Calculated properties

At the r2SCAN level, monoclinic Cu₂PbGeS₂Se₂ (C2) (remark: doubtful) shows a mh* (harmonic average over directions) of 0.698 m_0.
At the r2SCAN level, the (101) face of tetragonal Pt₂Si (I4/mmm) shows an E_surf of 1.41 J/m2.
At the HSE06 level, AgZrTa (Cmme) shows a DOS near EF (about ±0.2 eV) of 0.820 states/eV per atom.
According to HSE06, Mg3BN3 (P4/mmm) has a formation enthalpy of -0.85 eV atom⁻¹.
At the MN15-L level, cubic Cs₂KAsF₆ (Fm3̄m) shows a calculated lowest direct bandgap of 4.661 eV.
According to r²SCAN+D3(BJ), PtNO2F6 (Cmmm) (at 1 GPa) has a DOS near EF (about ±0.2 eV) of 0.534 states/eV per atom, a DOS spin polarization near EF of -93.91 % and a highest spin magnetic moment among all atomic sites of 0.419 Bohr magnetons.
According to an optimally tuned hybrid with spin-orbit coupling, CdCl2 (R-3m) (on the r2SCAN+rVV10 structure) has a calculated band gap Eg of 6.50 eV. Experiment gives it a band gap of 6.4 eV (single crystal, near-normal-incidence reflectance).
According to r²SCAN with spin–orbit coupling, holes in the valence band of monoclinic Na₂ZnGeO₄ (Pc) (remark: The holes are so heavy that they may hop rather than move in bands, which the calculation assumes) has a thermoelectric power (TEP) at 300 K with doping of 1e+18 per cubic centimetre of 769 μV/K, a thermoelectric power (TEP) at 300 K with doping of 1e+19 per cubic centimetre of 570 μV/K, a thermoelectric power (TEP) at 300 K with doping of 1e+20 per cubic centimetre of 373 μV/K and a thermoelectric power (TEP) at 300 K with doping of 1e+21 per cubic centimetre of 181 μV/K.
At the r²SCAN with HSE06 band edges level, Ta₅Si₃ deposited on Si(111) shows an n-type Schottky barrier height of 0.411 eV and a p-type Schottky barrier height of 0.708 eV.
According to HSE06 with spin–orbit coupling, ThAgPO (P4/nmm) has an intrinsic a-axis thermopower at 300 K of -123 μV/K, an intrinsic a-axis thermopower at 600 K of -78 μV/K, an intrinsic a-axis thermopower at 900 K of -57 μV/K, an intrinsic Seebeck coefficient along the c axis at 300 K of 86 μV/K, an intrinsic Seebeck coefficient along the c axis at 600 K of 65 μV/K and an intrinsic Seebeck coefficient along the c axis at 900 K of 68 μV/K.
According to HSE06 with spin–orbit coupling, free carriers (electrons) in trigonal HfMo₂O₈ (P3̄m1) has a thermoelectric power (TEP) at 300 K with doping of 1e+18 per cubic centimetre of -542 μV/K, a thermoelectric power (TEP) at 300 K with doping of 1e+19 per cubic centimetre of -347 μV/K, a thermoelectric power (TEP) at 300 K with doping of 1e+20 per cubic centimetre of -172 μV/K and a thermoelectric power (TEP) at 300 K with doping of 1e+21 per cubic centimetre of -65 μV/K.
According to r2SCAN, orthorhombic CaYCu₂ (Amm2) has an intraband plasma frequency of 3.80 eV, an rms Fermi velocity ⟨v_F²⟩^(1/2) of 4.58 ×10⁵ m/s, a figure of merit ρ0λ of 17.0 ×10⁻¹⁶ Ω m², a ħω_p,min of 3.06 eV, a plasma frequency along the direction where it is highest of 4.37 eV and a figure of merit ρλ along the optimal transport axis of 13.3 ×10⁻¹⁶ Ω m².
At the r2SCAN level, tetragonal Ti₅ZnIn₂ (I4/mmm) shows a partial DOS of Ti 3d states at EF per eV and Ti atom of 1.19, a partial DOS of Zn 3d states at EF per eV and Zn atom of 0.030, a partial DOS of In 5s states at EF per eV and In atom of 0.034 and a partial DOS of In 5p states at EF per eV and In atom of 0.27.
According to HSE06, Mg3Sc4Cu (P4/mmm) has a DOS near EF (about ±0.4 eV) of 0.657 states/eV per atom.
According to r2SCAN, orthorhombic NaSb₃O₄Cl₂ (Amm2) has a convex hull distance ΔE_hull of 28 meV/atom, a cohesive energy Ec of 3.76 eV atom⁻¹, a mass per unit volume of 5.10 g/cm3 and a formation enthalpy with spin-orbit coupling of -1.480 eV atom⁻¹.
According to r2SCAN, monoclinic Na₅CaTaP₄ (Cc) has an average electron effective mass of 0.83 m_0.